Calculations on Ni6RuPt5 (Immm, #71) with r²SCAN yield a free-carrier plasma frequency of 5.10 eV, a Fermi-surface rms average of v_F of 3.38 ×10⁵ m/s, a ρ_0 × λ of 8.62 ×10⁻¹⁶ Ω m², a plasma frequency along the direction where it is lowest of 4.70 eV, a ħω_p (max) of 5.54 eV and a product of resistivity and electron mean free path along the most favourable axis of 7.90 ×10⁻¹⁶ Ω m². With r²SCAN, we obtain for a DyRhIn5(001) slab (P4/mmm, #123) (terminated by 2 In, with Rh beneath and, on the other side, DyIn-terminated, with 2 In beneath) a γ_avg of 0.97 J m-2 and an isotropic part of the mean tensile surface stress of 1.5 N/m. With r²SCANh, we obtain for alpha-stannous sulfide (Pnma, #62) a characteristic Debye temperature Θ of 216 K. In experiments on it, the Debye temperature is 270 K (orthorhombic, 80 K). With PBEsol+SOC, we obtain for EuFCl (P4/nmm, #129) (uniaxially strained by +2% along [001]) a magnetic moment of 2.32 μB/atom. With r²SCAN, we obtain for the (10-1) surface of In4GaN5 (P21) an E_surf of 1.58 J m-2. With r²SCAN, we obtain for Sc2MnCo5B2 (P4/mbm, #127) a cell volume per atom of 11.2 Å³ per atom. With r²SCAN, we obtain for CsTlF3 (Fm-3m, #225) a theoretical spin-orbit-corrected direct band-gap energy of 3.09 eV. With r²SCAN + spin-orbit coupling, we obtain for ScZrFeNi (P4mm, #99) a Ni orbital moment for magnetization along the a axis of 0.014 μB. With r²SCAN, we obtain for HfMnPt2 (P4/mmm) an absorptive part of the interband relative permittivity at 3 eV of 16 and an absorptive part of the interband relative permittivity at 5 eV of 11. Calculations on Ca2MgScSe4 (P2/m, #10) with r²SCAN yield an occupation n_3d per Sc atom of 1.8, a normalized first moment of the occupied Sc 3d projected density of states about E_F of -3.33 eV, an occupation n_4p per Se atom of 5.2 and a normalized first moment of the occupied Se 4p projected density of states about E_F of -4.68 eV. Calculations on SrAg2Zn3 (P6/mmm, #191) with r²SCAN yield a real part of the dielectric constant at a wavelength of 633 nm of -13 and a dielectric loss factor ε″ at 633 nm wavelength of 12. With PBEsol, we obtain for Ti3N (R-3c, #167) an elastic stiffness coefficient c33 of 290.6 GPa, an elastic stiffness coefficient c44 of 88.81 GPa, an isotropic Poisson ratio (VRH) of 0.281, a longitudinal sound velocity v_l (polycrystalline) of 7.598 km/s, a polycrystalline shear wave velocity of 4.190 km/s and a Debye characteristic temperature from elastic data of 584.9 K. Calculations on Ba5Pt2AlO11 (Pnma, #62) with r²SCAN yield a mean Bader basin volume V_Bader of Ba of 23.5 Å³, a mean Bader basin volume V_Bader of Pt of 11.8 Å³, a mean Bader basin volume V_Bader of Al of 3.4 Å³ and a mean Bader basin volume V_Bader of O of 14.4 Å³. Calculations on Sr3Cu2Sc2O5S2 (I4/mmm, #139) (structure from r2SCAN relaxation) with PBEsol-1/2 yield a theoretical minimum direct energy gap of 3.00 eV. In experiments on it, the optical gap is 3.1 eV (at an unstated temperature). Calculations on amorphous Si–Y–O (28.2 at.% Si, 6.2 at.% Y and 65.6 at.% O) with r²SCAN+rVV10 (remark: a learned potential made the glass) yield a vibrational specific heat (harmonic, T = 500 K) of 0.837 kJ/(kg K) and a vibrational specific heat (harmonic, T = 600 K) of 0.888 kJ/(kg K). With r²SCAN+rVV10, we obtain for SrAg2SnSe3S (P1, #1) an average net Bader charge per Ag atom of 0.31 e, an average net Bader charge per Sr atom of 1.58 e, an average net Bader charge per Sn atom of 1.35 e, an average net Bader charge per Se atom of -0.86 e and an average net Bader charge per S atom of -0.98 e. Calculations on HfBi2 (Pnnm, #58) with r²SCAN+rVV10 yield a rigidity modulus of 43 GPa and a Young's modulus of elasticity of 110 GPa. Calculations on zinc monoxide (ZnO) (I4/m, #87) with r²SCAN yield a volumetric mass density of 4.821 g/cm3, a mean NN distance of 1.897 Å, an a of 8.197 Å, a lattice constant c of 3.338 Å and an avg. NN distance at the Zn site (4 neighbors) of 1.977 Å. Experimentally, ZnO (zincite, P63mc) has a density of 5.6 g/cm³ (synthetic). With r²SCAN, we obtain for NbPt2Be (P4/mmm) an absorptive part of the interband relative permittivity at 0.5 eV of 28, an absorptive part of the interband relative permittivity at 0.75 eV of 29, an absorptive part of the interband relative permittivity at 1 eV of 29, an absorptive part of the interband relative permittivity at 1.25 eV of 34, an absorptive part of the interband relative permittivity at 1.5 eV of 31 and an absorptive part of the interband relative permittivity at 2 eV of 28. Calculations on Zr2NiSiP (P63/mmc, #194) with r²SCAN (remark: metallic, and in good metals electrons carry most of the heat) yield a bulk/shear modulus ratio of 1.99, a compressional wave velocity of 6.55 km/s, a shear wave velocity of 3.60 km/s, a v_m of 4.01 km/s, a characteristic Debye temperature Θ of 468 K and a minimum lattice thermal conductivity of 1.2 W/(m·K). With HSE06, we obtain for Y3Sc3CuSi2 (P-62m, #189) a theoretical bandgap energy of 0.00 eV. With r²SCAN, we obtain for Hg2As3P (C2, #5) a volumetric mass density of 7.16 g/cm3 and a cohesive energy of 2.14 eV atom⁻¹. Calculations on Mn3Fe (I4/mmm, #139) with r²SCAN (remark: metallic, and in good metals electrons carry most of the heat) yield a bulk/shear modulus ratio of 1.43, a compressional wave velocity of 5.34 km/s, a shear wave velocity of 3.21 km/s, a v_m of 3.55 km/s, a characteristic Debye temperature Θ of 446 K and a minimum lattice thermal conductivity of 1.2 W/(m·K). With r²SCAN+rVV10 with HSE06 band edges, we obtain for P vacancy in In7AlP8 (F-43m) (site 16e at 0.88 0.88 0.88) a luminescence band width at 300 K for capture of a hole by the defect with charge 0 of 0.29 eV. With r²SCAN, we obtain for SrPaO2N (I4/mcm, #140) an occupation n_6d per Pa atom of 1.8, a normalized first moment of the occupied Pa 6d projected density of states about the VBM of -3.93 eV, an occupation n_5f per Pa atom of 1.6, a normalized first moment of the occupied Pa 5f projected density of states about the VBM of -2.45 eV, an occupation n_2p per O atom of 4.8 and a normalized first moment of the occupied O 2p projected density of states about the VBM of -3.66 eV. With r²SCAN + spin-orbit coupling, we obtain for p-type carriers in BaSr2Hf2O7 (I4/mmm, #139) a S (300 K, doping 1e+18 cm⁻³) of 631 μV K⁻¹, a S (300 K, doping 1e+19 cm⁻³) of 433 μV K⁻¹, a S (300 K, doping 1e+20 cm⁻³) of 242 μV K⁻¹ and a S (300 K, doping 1e+21 cm⁻³) of 111 μV K⁻¹. Calculations on V5S4 (I4/m, #87) (uniaxially strained by -0.5% along [001]) with PBEsol yield a cell volume per atom of 13.6 Å³ per atom. When unstrained V5S4 (I4/m) is measured, the volume is 14.47 Å³/atom (diffraction). Calculations on SnPtS2Te2 (P2/m) (-3.6% uniaxial strain along [100]) with LDA (remark: doubtful: it relaxed to a cell whose proportions differ from the given one's by over 8%) yield a cell volume per atom of 23.1 Å³ per atom. With PBEsol, we obtain for a neutral Fe vacancy in C15 ZrFe2 (Fd-3m, #227) (supercell size: 24 atoms, chemical potential limit: Fe-rich) a formation energy E_f of 2.82 eV. Calculations on silver(I) selenate (Ag2SeO4) (I-42m, #121) with r²SCAN shifted to the HSE06 gap yield a theoretical absorption threshold measured from the band-gap energy of 1.36 eV, a direct absorption onset at α = 10 μm⁻¹ of 4.52 eV, a coefficient of direct absorption for 589 nm light of 0.00 per μm and an ideal solar cell efficiency for a 0.5 μm thick absorber with direct absorption only of 2.5 %. With HSE06, we obtain for Sr3SiO (Imma) an ε_∞ of 11.1, a real part of the refractive index of 3.33, a double refraction of 0.083, a normal-incidence reflectivity from ε_∞ of 0.290 and an electronic polarizability of 23.3 Å³ per formula unit. With r²SCAN+rVV10, we obtain for 3R-molybdenum sulfoselenide (R3m, #160) (calculated at 600 K) a median group velocity of heat-carrying phonons along the direction of highest thermal conductivity of 2.8 km/s and a median lifetime of heat-carrying phonons along the direction of highest thermal conductivity of 14 ps.